Calculated properties

Q: What does DFT (r2SCAN) give for Hf2Cr3Ir (space group P63/mmc)?
A: The elastic shear modulus is 81.2 GPa, the Young's modulus is 204 GPa, the Poisson's ratio is 0.26, the mass density is 12.4 g/cm3, the modulus of hydrostatic compression is 139 GPa and the elastic anisotropy (universal index) is 0.16.

Task: estimate the HSE06+D3(BJ) result for P4Se2S3 (space group C2/c).
Answer: theoretical smallest valence-to-conduction band gap at the same k-point 1.601 eV and 50th-percentile optical transition energy 5.191 eV

Q: What does r²SCAN+rVV10 give for antifluorite K2Te (111) with a tetragonal Nb5Si3 (110) overlayer, fit 2?
A: The minimum distance across the interface d_min is 2.78 Å and the interfacial dipole shift is 3.06 eV.

Q: What does r²SCAN+SOC give for electrons in Er2MgGe2 (space group P4/mbm) (remark: The undoped crystal's own electrons and holes change the coefficient by 10 μV/K or more up to 10²¹ per cm³ at 300 K, up to 10²¹ at 600 K and up to 10²¹ at 900 K, and the second set's often at heavier doping and lower temperature too. Those values, of which some even have their sign reversed, hang on the overlap, and on giving electrons and holes the same relaxation time. r2SCAN can close a real gap. In the DFT code and without spin-orbit coupling, HSE06 gives these bands no gap)?
A: The Seebeck coefficient (1e+18 cm⁻³ doping, 600 K) is 4 μV/K, the Seebeck coefficient (1e+19 cm⁻³ doping, 600 K) is 4 μV/K, the Seebeck coefficient (1e+20 cm⁻³ doping, 600 K) is 4 μV/K and the Seebeck coefficient (1e+21 cm⁻³ doping, 600 K) is 5 μV/K.

Q: What does DFT (r2SCAN) give for Mn4P6ON12 (space group I-43m)?
A: The B/G is 2.14, the speed of longitudinal sound waves is 8.42 km/s, the shear sound velocity is 4.52 km/s, the mean sound speed is 5.04 km/s, the Debye temperature is 661 K and the minimum lattice thermal conductivity is 1.9 W/(m K).

Task: estimate the PET-MAD-S 1.6+D3(BJ) (machine-learned potential) result for LuAgMo2O8 (space group P-3m1).
Answer: frequency of the lowest Γ-point optical mode (negative values denote imaginary frequencies) -41.63 1/cm

Q: What does r²SCAN+SOC give for holes in LaY2N3 (space group C2/m) (remark: The undoped crystal's own electrons and holes change the coefficient by 10 μV/K or more up to 10¹⁸ per cm³ at 600 K and up to 10¹⁹ at 900 K, and the second set's often at heavier doping and lower temperature too. Those values, of which some even have their sign reversed, hang on the gap, and on giving electrons and holes the same relaxation time. r2SCAN usually makes a gap too narrow. HSE06 gives these bands a gap of 1.04 eV)?
A: The Seebeck coefficient (1e+18 cm⁻³ doping, 300 K) is 609 μV/K, the Seebeck coefficient (1e+19 cm⁻³ doping, 300 K) is 412 μV/K, the Seebeck coefficient (1e+20 cm⁻³ doping, 300 K) is 229 μV/K and the Seebeck coefficient (1e+21 cm⁻³ doping, 300 K) is 94 μV/K.

Q: What does DFT-PBEsol give for Zr3TaSn2 (space group P-3m1)?
A: The bulk modulus is 130 GPa.

Task: estimate the DFT (r2SCAN) result for Li16Ta2ON8 (space group R-3) (for T = 300 K).
Answer: phonon thermal conductivity 4.7 W/(m K), κ_lat without phonon-isotope scattering 4.7 W/(m K), lattice thermal conductivity at a grain size of 100 nm 3.6 W/(m K), phononic thermal diffusivity 1.5 mm²/s, constant-volume heat capacity 3.07 MJ/(m³ K) and Cv-weighted anharmonic phonon linewidth as % of frequency 3.4

Task: estimate the DFT (r2SCAN) result for NbMnB2 (space group Pnma).
Answer: nearest-neighbour spacing d(B–B) 1.81 Å, nearest-neighbour Mn–B distance 2.08 Å and nearest-neighbour Nb–B distance 2.42 Å

Task: estimate the DFT (r2SCAN) result for the (30-31) surface of γ-MoC (space group P-6m2).
Answer: E_surf 3.48 J/m²

Task: estimate the r²SCAN+U result for HgNiO2 (space group R-3m).
Answer: average volume of mercury atoms by Bader partitioning 19.7 Å3, average volume of nickel atoms by Bader partitioning 9.0 Å3 and average volume of oxygen atoms by Bader partitioning 11.5 Å3

Task: estimate the DFT (r2SCAN) result for Gd2ZnO4 (space group C2/m).
Answer: electric field gradient Vzz at Zn -15.4 ×10²¹ V/m², η of the EFG at Zn 0.08, magnitude of the Zn quadrupole coupling constant 45.6 MHz and highest nuclear quadrupole resonance frequency of zinc 13.7 MHz

Q: What does DFT (r2SCAN) give for Sr2LaRuO6 (space group P21/c)?
A: The elastic stiffness constant C46 is 9.1 GPa.

Task: estimate the DFT (r2SCAN) result for C6O3N6 (space group P21).
Answer: Eg (r2SCAN, no SOC) 2.90 eV

Task: estimate the LAK result for PtCu2Al3 (space group P-3m1).
Answer: mean atomic volume 13.7 A^3/atom

Q: What does DFT (r2SCAN) give for U2Ti3Si4 (space group P21/c) (remark: metallic, and in good metals electrons carry most of the heat)?
A: The B/G is 1.34, the speed of longitudinal sound waves is 5.15 km/s, the shear sound velocity is 3.15 km/s, the mean sound speed is 3.47 km/s, the Debye temperature is 397 K and the minimum lattice thermal conductivity is 0.94 W/(m K).

Q: What does DFT (r2SCAN) give for BaCeV2O8 (space group P-3m1)?
A: The energy above the convex hull is 30 meV/atom, the cohesion energy is 6.21 eV/atom and the mass density is 3.93 g/cm3.

Task: estimate the r²SCAN+rVV10 result for CsCl-type PrCd (110) with a L21 Co2FeAl (110) overlayer, fit 4.
Answer: work of separation per unit area 2.84 J/m², minimum distance across the interface d_min 2.71 Å and work function of Co2FeAl minus that of PrCd 1.45 eV

Task: estimate the r²SCAN+D3(BJ) result for AsSeF (space group P21/m).
Answer: frequency of the lowest Γ-point optical mode (negative values denote imaginary frequencies) 53.47 1/cm

Task: estimate the DFT (r2SCAN) result for CaZnSn (space group P63mc).
Answer: mass density 5.26 g/cm3, cohesion energy 2.86 eV/atom and density of states at the Fermi energy 0.085 per eV per atom

Experiment gives Zn2P2O7 (C2/c) a volume of 10.96 Å³/atom (diffraction).
Q: What does DFT (r2SCAN) give for Zn2P2O7 (space group P-1)?
A: The mean atomic volume is 11.1 A^3/atom.

Task: estimate the DFT (r2SCAN) result for Mg4Pt7Ge6 (space group Im-3m).
Answer: reflectivity (450 nm) 56 %, reflectivity (550 nm) 55 %, reflectivity (633 nm) 56 % and reflectivity (650 nm) 56 %

Q: What does r²SCAN+rVV10 give for Y6BiP2Te3 (space group C2/m)?
A: The average volume of yttrium atoms by Bader partitioning is 16.5 Å3, the average volume of bismuth atoms by Bader partitioning is 40.7 Å3, the average volume of phosphorus atoms by Bader partitioning is 32.5 Å3 and the average volume of tellurium atoms by Bader partitioning is 40.6 Å3.

Task: estimate the r²SCAN+rVV10 result for AlI3 (space group P21/c).
Answer: average volume of aluminum atoms by Bader partitioning 7.1 Å3 and average volume of iodine atoms by Bader partitioning 52.2 Å3

Q: What does rev-vdW-DF2 give for InMoS3 (space group P312)?
A: The mass density is 4.76 g/cm3 and the formation energy with respect to competing phases is 29 meV/atom.

Task: estimate the DFT (r2SCAN) result for a (110) film of Hf3RhCu2 (thickness ≈ 9 Å, indexed as {110} in the underlying cubic cell, Ag substituted for the outermost Cu).
Answer: E_vac − EF 4.27 eV

Task: estimate the hybrid DFT (HSE06) result for VO(AsO4) (space group P21/c).
Answer: theoretical smallest valence-to-conduction band separation at the same k-point 4.00 eV and theoretical Eg^SOC 3.99 eV

Task: estimate the DFT (r2SCAN) result for Fe2RhAl3 (space group C2/m).
Answer: net magnetic moment μ 0.00 μB/atom

Task: estimate the hybrid DFT (HSE06) result for LiScPb2O6 (space group R3) (remark: doubtful).
Answer: orientationally averaged effective hole mass (harmonic average) 3.355 m₀

Q: What does r²SCAN+rVV10 give for K2MnP2S6 (space group P21/c)?
A: The magnitude of the Mn quadrupole coupling constant is 15.8 MHz, the highest nuclear quadrupole resonance frequency of manganese is 4.70 MHz, the electric field gradient Vzz at P is -1.13 ×10²¹ V/m² and the η of the EFG at P is 0.26.

Task: estimate the r²SCAN+rVV10 result for LiSrSeBr (space group R-3m).
Answer: m* of holes parallel to the (001) plane 1.4 m₀ and effective mass of holes in the c direction 46 m₀